First-principles data

When a 2D slab of PtSe$_{2}$ (bilayer, 0° twist, Se atop Pt) is calculated with HSE06, the calculated smallest direct gap is 1.694 eV.
When ReO3-type CaHfF$_{6}$ is calculated with PBE0, the calculated energy gap is 10.28 eV.
We ran r2SCAN on orthorhombic Ta$_{3}$SnH$_{2}$ (space group No. 40) and found that its volumetric mass density is 13.98 g/cm³, its energy relative to competing phases is 61 meV per atom, its atomization energy per atom is 5.42 eV atom⁻¹ and its Fermi-level density of states is 0.29 per eV per atom.
When orthorhombic NaCuF$_{4}$ (space group No. 36) is calculated with r2SCAN, the site magnetic moment (max.) is 1.12 μB, the spontaneous magnetization is 0.00 T and the energy of the lowest non-ferromagnetic order relative to the ferromagnetic state is -230 meV per magnetic atom.
We ran PBEsol on fluorite-type CoSi$_{2}$ (space group No. 225) and found that its bulk resistivity at room temperature is 9.1 μΩ-cm. As measured, it has a resistivity of 15 μΩ cm (single crystal, 298 K, high residual resistivity from defects).
When monoclinic Cd(OH)$_{2}$·2H$_{2}$O (space group No. 12) is calculated with r²SCAN+rVV10, the formation energy from the elements is -1.12 eV atom⁻¹.
We ran PBEsol+DMFT at 600 K with a fixed double counting, paramagnetic on monoclinic Gd$_{2}$Cr$_{2}$C$_{3}$ (space group No. 12) (double counting: fixed, kelvin: 600) and found that its DMFT bandgap E$_{g}$ in the PM phase is 0.0 eV, its DMFT mass enhancement is 1.2, its coefficient of the T-linear electronic heat capacity per formula unit in DMFT is 14.0 mJ/(mol K²), its long-time μ$_{loc}$ (DMFT) is 0.3 μB and its instantaneous local moment (DFT+DMFT) is 1.90 μB.
We ran r2SCAN on monoclinic Mn$_{3}$FeGaS$_{6}$ (space group No. 5) and found that its volumetric mass density is 3.40 g/cm³, its energy relative to competing phases is 30 meV per atom and its atomization energy per atom is 4.07 eV atom⁻¹.
When tetragonal ordered AlAs$_{0.5}$P$_{0.5}$ (space group No. 115) (superlattice with a 3 + 3 repeat) is calculated with PW91, the volume is 22.1 Å³/atom.
When rhombohedral BaMgTa$_{2}$O$_{6}$ (space group No. 146) is calculated with r2SCAN, the volumetric mass density is 8.10 g/cm³, the energy relative to competing phases is 279 meV per atom, the atomization energy per atom is 6.50 eV atom⁻¹ and the Fermi-level density of states is 0.32 per eV per atom.
When monoclinic ThB$_{2}$P$_{2}$O$_{10}$ (space group No. 9) is calculated with r2SCAN, the volume is 14.8 Å³/atom.
When Cd2HgSeTe2 (space group I-4m2) is calculated with PET-OMAD-S (machine-learned potential), the K$_{0}$ is 43 GPa.
When Zr$_{2}$TlC MAX phase is calculated with PBEsol, the ρ(300 K) for 8 nm × 8 nm wire is 21.4 μΩ-cm.
We ran PBEsol on LaY2Co2 (space group C2/m) and found that its volumetric mass density is 6.58 g/cm³ and its Fermi-level density of states is 0.97 per eV per atom.
We ran r²SCAN+rVV10 on rhombohedral LiCrVSe$_{3}$ (space group No. 148) and found that its volumetric mass density is 5.36 g/cm³, its energy relative to competing phases is 15 meV per atom and its atomization energy per atom is 4.15 eV atom⁻¹.
When cubic PrMgAl$_{4}$ (space group No. 216) is calculated with r²SCAN+rVV10 (remark: 4f moments left out), the net magnetic moment μ is 0.00 μB/atom.
When hexagonal NaNbS$_{2}$ (space group No. 194) is calculated with LAK, the volume is 18.3 Å³/atom. Experiment gives it a volume of 17.81 Å³/atom (diffraction).
We ran PBEsol on cubic NaIn (space group No. 227) (under biaxial strain of +2.4% in the (001) plane, other dimensions fixed) and found that its N(E) within ~0.2 eV of E$_{F}$ is 0.255 states/eV per atom, its mean Fermi velocity ⟨v$_{F}$⟩ is 7.348 10⁵ m/s, its Drude ħω_p (rms average over x, y and z) is 3.700 eV, its intraband plasma frequency ω$_{p}$ (E ∥ ab) is 3.757 eV, its c-axis unscreened plasma energy is 3.583 eV and its mean ρ$_{0}$ × λ over crystal directions is 28.52 10⁻¹⁶ Ω m².
We ran HSE06 on AlB3N4 (space group P-43m) (+1.12% shear strain between [110] and [001]) and found that its calculated smallest direct gap is 4.887 eV.
We ran r²SCAN+U fit to orders, mean field on tetragonal FeSnF$_{5}$ (space group No. 79) (transition: Néel) and found that its T_N^MF (total-energy mapping) is 100 K.
When orthorhombic RbCoO$_{2}$ (space group No. 63) is calculated with r²SCAN+rVV10, the volume is 18.9 Å³/atom.
We ran r²SCAN+rVV10 on tetragonal MgCdZn$_{2}$Te$_{4}$ (space group No. 82) and found that its calculated energy gap is 1.91 eV.
When β-MgAgSb is calculated with r²SCAN+rVV10, the shear modulus is 19 GPa and the E is 53 GPa. In the lab, MgAgSb (I-4c2) shows a Young's modulus of 55 GPa (polycrystal, nanostructure, indentation).
When Li2HfN2 (space group P-3m1) is calculated with r2SCAN, the electron Fröhlich coupling constant α is 1.76, the binding energy of the large electron polaron is 129.8 meV, the Fröhlich polaron coupling constant α$_{h}$ of valence-band holes is 1.43, the large-polaron binding energy E$_{p}$ (holes) is 105.2 meV, the clamped-ion dielectric constant ε$_{∞}$ for polaron modeling is 6.43 and the static dielectric constant used in the polaron calculation is 32.4.